First-principles data

r²SCAN+D3(BJ) predicts that a two-dimensional (2D) nanosheet of GeSeTe (#156) (3 layers) has a cleaving energy of 0.36 J/m^2. hybrid DFT (HSE06) gives AgCu5Si (#123) a lowest Γ-point phonon frequency excluding acoustic modes (imaginary reported as negative) of 57.86 cm⁻¹. DFT (r2SCAN) gives the (001) face of TiGeSi (#15) (TiGeSi-terminated, with TiGeSi beneath) a surface energy σ of 1.79 J/m^2. DFT (r2SCAN) predicts that In3AuY (#107) has an unscreened free-carrier plasma energy ħω_p of 4.02 eV, a lowest principal unscreened plasma frequency of 2.47 eV, a lowest-energy plasmon of 11.43 eV, a Q_LSP (−ε′/ε″) at 633 nm of 0.12, a solar absorptance of an opaque sample of 37 % and a visible light transmittance of a 10 nm film of 15 %. DFT (r2SCAN) gives La2Au3Sn (Pmm2) a mean Bader effective charge QB of La of 1.62 e, a mean Bader effective charge QB of Au of -0.98 e and a mean Bader effective charge QB of Sn of -0.32 e. a hydrogen-like model (on r²SCAN's band mass) gives Ag_i in monoclinic Ga2O3 (remark: a hydrogen-like estimate) a defect donor level below the conduction band edge of 0.03 eV. r²SCAN+rVV10 gives La3SeS3 (#148) an imaginary dielectric function ε2 (interband only) at 0.5 eV of 9.1, an imaginary dielectric function ε2 (interband only) at 0.75 eV of 6.5, an imaginary dielectric function ε2 (interband only) at 1 eV of 3.0, an imaginary dielectric function ε2 (interband only) at 1.25 eV of 3.0, an imaginary dielectric function ε2 (interband only) at 1.5 eV of 1.6 and an imaginary dielectric function ε2 (interband only) at 2 eV of 1.1. r²SCAN+U+rVV10 predicts that CoCs3I5 (#62) has a mean atomic volume of 46.1 Å^3/atom. In experiments on CoCs3I5 (Pnma), the volume is 47.30 Å³/atom (diffraction).